Computed values

Pd4Zn8In (space group Pmm2) was studied in r²SCAN, where its plasma energy equals 5.93 eV, its root mean square (RMS) electron velocity on the Fermi surface equals 7.75 ×10⁵ m/s, its interconnect figure of merit ρλ equals 12.7 ×10⁻¹⁶ Ω m², its lowest plasma frequency ωp equals 4.67 eV, its highest plasma frequency ωp in any direction equals 7.36 eV and its resistivity × MFP along the best axis equals 8.63 ×10⁻¹⁶ Ω m².

orthorhombic CaZrO3 (space group Pnma) was studied in HSE06, where its calculated Eg (direct) equals 5.64 eV.

CaF2 (calcium difluoride) (space group P6_3/mmc, no. 194) (external pressure of 12 GPa) was studied in DD-RSH-CAM, where its calculated minimum vertical band gap equals 12.31 eV. In experiments on CaF2 (Fm-3m) at ambient pressure, the smallest direct gap is 12.1 eV (far-UV reflectance).

intermetallic Ca8Pt2Sn (space group C2/m, no. 12) was studied in r²SCAN, where its (ρλ)_max (worst transport axis) equals 58.4 ×10⁻¹⁶ Ω m².

the strontium nickel ruthenium arsenide SrNiRuAs2 (space group I-4m2, no. 119) was studied in r²SCAN, where its net magnetization equals 0.058 T and its spin polarisation at the Fermi level equals 37 %.

Within r²SCAN, LaCe3Sm2N6 (space group C2/m) is found to have a M_tot (excl. Sm 4f) of 0.00 μB per formula unit.

TiVN2 (space group Pmmn) was studied in PBEsol+DMFT at 600 K, where its magnetic-ion character at the poorer band edge in DMFT, set to 0 if gapless or if a wide band determines the gap equals 0.00 %.

Within HSE06 + SOC, CB electrons in Ga2LiKCs4F12 (space group R-3m, no. 166) is found to have a (PF/τ)_max (300 K) of 2.8 ×10¹⁰ W/(m K² s), a (PF/τ)_max (600 K) of 8.0 ×10¹⁰ W/(m K² s) and a (PF/τ)_max (900 K) of 14 ×10¹⁰ W/(m K² s).

Within r²SCAN, Ti2Pt4Zn3 (space group C2/m) is found to have a bare intraband plasma frequency ħω_p of 3.33 eV, a minimum unscreened plasma energy over polarizations of 2.41 eV, a lowest plasmon energy ħω_pl of 13.04 eV, an opaque-surface solar absorptance α_sol of 44 %, a T_vis of a 10 nm film of 18 % and a width of the hyperbolic region of 0.00 eV.

Within DD-RSH-CAM, an O vacancy (V_O) in Ag2La2O2TeSe (space group P4mm, no. 99) (remark: further charges may be stable) is found to have a (1+/2+) thermodynamic transition level above the valence band edge of 0.94 eV, a (1+/2+) thermodynamic transition level below the conduction band edge of 1.42 eV, a (0/1+) thermodynamic transition level above the valence band edge of 1.89 eV and a donor ionization energy (0/1+) of 0.48 eV.

calcium ferrite-type strontium indium oxide (using the r²SCAN-relaxed structure) was studied in r2SCAN0, where its calculated Eg (direct) equals 4.64 eV. When it is measured, the band gap is 3.6 eV (tunnel structure).

Within r²SCAN, SnCdAsP (space group I2_12_12_1, no. 24) is found to have a V/N of 26.9 A^3/atom.

MoTe2(001) [P2_1/m] on a CdS(10-10) [P6_3mc] substrate was studied in r2SCAN+rVV10 (remark: this method failed a lab check: work of separation), where its work of interfacial separation equals 0.285 J m⁻².

Sc6Te3SeS2 (space group C2/m, no. 12) was studied in r²SCAN, where its bare intraband plasma frequency ħω_p equals 2.34 eV, its minimum unscreened plasma energy over polarizations equals 1.05 eV, its lowest plasmon energy ħω_pl equals 17.85 eV, its Q_LSP (−ε′/ε″) at 633 nm equals 0.01, its opaque-surface solar absorptance α_sol equals 54 % and its T_vis of a 10 nm film equals 46 %.

Within r2SCAN+U, the samarium manganese titanium oxide Sm2MnTiO6 (space group P2_1/c, no. 14) (absolute temperature 300 K) is found to have a frequency at which the normalised accumulated lattice thermal conductivity for 100 nm crystallites reaches 50% of 66 cm^-1 and a frequency at which the normalised accumulated lattice thermal conductivity for 100 nm crystallites reaches 90% of 227 cm^-1.

Ti9Se2(100) [Pbam] on a Cu(110) [Fm-3m] substrate was studied in r2SCAN+rVV10, where its work of interfacial separation equals 3.72 J m⁻², its shortest nearest-neighbour distance across the interface equals 2.40 angstrom and its work function of Ti9Se2 minus that of Cu equals -0.692 eV.

Within r²SCAN, the strontium copper zinc germanide SrCuZnGe2 (space group I-4m2, no. 119) is found to have a Vzz at the Sr nucleus of 1.32 ×10²¹ V/m², an EFG asymmetry (Sr) of 0.00, a magnitude of CQ(Sr) of 9.74 MHz, a maximum strontium nuclear quadrupole resonance (NQR) frequency of 1.62 MHz, a Vzz at the Cu nucleus of -1.36 ×10²¹ V/m² and an EFG asymmetry (Cu) of 0.00.

Ag2GaSn (space group P4/mmm) was studied in PBEsol, where its wavenumber of the lowest-lying optical phonon at the Brillouin zone centre (negative if imaginary) equals 53.95 cm^-1.

intermetallic CrRh (space group Cmmm, no. 65) was studied in r²SCAN, where its V/N equals 13.5 A^3/atom.

intermetallic Mo3Rh (space group Pm-3n, no. 223) (lattice fixed to that of Nb3Rh) was studied in OFR2, where its calculated VBM–CBM gap equals 0.00 eV.

Within r2SCAN+U+rVV10, AgWCl6 (space group P-1) is found to have a hole effective mass along a direction 19° from [1−11] of 0.96 m0, a hole effective mass along a direction 4° from [110] of 1.6 m0 and a hole effective mass along a direction 22° from [1−1−1] of 3.0 m0.

Within r²SCAN, intermetallic CaIrInGa (space group Cmc2_1, no. 36) is found to have a bare intraband plasma frequency ħω_p of 4.78 eV, a minimum unscreened plasma energy over polarizations of 3.07 eV, a lowest plasmon energy ħω_pl of 13.20 eV, a Q_LSP (−ε′/ε″) at 633 nm of 0.52, an opaque-surface solar absorptance α_sol of 40 % and a T_vis of a 10 nm film of 37 %.

Within r²SCAN, CsNpSF2 (space group Cmcm) is found to have a net magnetization of 0.37 T.

CsNaIrCl6 (space group P312) was studied in r2SCAN+rVV10, where its distance to the convex hull equals 86 meV atom⁻¹, its energy of cohesion equals 3.29 eV atom⁻¹, its ρ_calc equals 3.21 g/cm3 and its formation energy per atom including spin-orbit coupling equals -1.387 eV atom⁻¹.

A F substitutional on Se (F_Se) in wurtz-kesterite SnZnLi2Se4 (at (0.38, 0.33, 0.25) on Wyckoff site 2a, growth optimized to form this defect) was studied in r2SCAN with HSE06 band edges (remark: further charges may be stable), where its formation energy at the VBM for charge state +1 equals 0.48 eV, its formation energy at the VBM for charge state 0 equals 1.88 eV and its formation energy at the VBM for charge state -1 equals 3.18 eV.

Within r2SCAN with HSE06 band edges, a H vacancy (V_H) in Nd(SO4)(OH) (neodymium sulfate hydroxide) (space group P2_1/c, no. 14) is found to have a ZPL energy for electron capture by the 0 charge state of 5.04 eV, a Franck–Condon relaxation energy on electron trapping by the 0 charge state of 1.62 eV, an avg. phonon energy (e⁻ capture at q = 0) of 54 meV, a lower limit on the Huang–Rhys factor for electron capture by a center of charge 0 of 29.8, a classical activation energy for non-radiative electron capture by a centre of charge 0 of 1.81 eV and a luminescence band maximum for radiative capture of an electron by the defect with charge 0 of 3.42 eV.

The (221) face of intermetallic CaMg4Sn2 (space group P4_2/mnm, no. 136) was studied in r²SCAN, where its surface energy per unit area equals 0.65 J m⁻².

Within r2SCAN+rVV10, Rb3Np2PuTe6 (space group P-31m) is found to have a plutonium 5f occupation number per atom of 5.4, a DOS-weighted average of E − E_VBM over occupied Pu 5f states of -0.85 eV, a tellurium 5s occupation number per atom of 1.7, a DOS-weighted average of E − E_VBM over occupied Te 5s states of -10.38 eV, a tellurium 5p occupation number per atom of 4.7 and a DOS-weighted average of E − E_VBM over occupied Te 5p states of -2.03 eV.

Within HSE12s, AlCuSiO4 (space group Imma, no. 74) is found to have a calculated VBM–CBM gap of 2.81 eV.

Within r²SCAN, the calcium aluminum fluoride Ca2AlF7 (space group Pnma, no. 62) is found to have a V/N of 12.8 A^3/atom. When Ca2AlF7 (Pnma) is measured, the volume is 12.84 Å³/atom (diffraction).

intermetallic RhZn4Ga (space group C2/c, no. 15) was studied in r²SCAN, where its interband part of Im ε(ω) at a photon energy of 3 eV equals 22 and its interband part of Im ε(ω) at a photon energy of 5 eV equals 8.4.

the potassium platinum selenide K2PtSe2 (space group Immm, no. 71) (absolute temperature 300 K) was studied in r2SCAN+rVV10, where its heat-carrier mean free path (median) equals 25 nm, its median group speed of heat-conducting phonon modes equals 2.1 km/s and its τ_median of heat-conducting phonons equals 9.9 ps.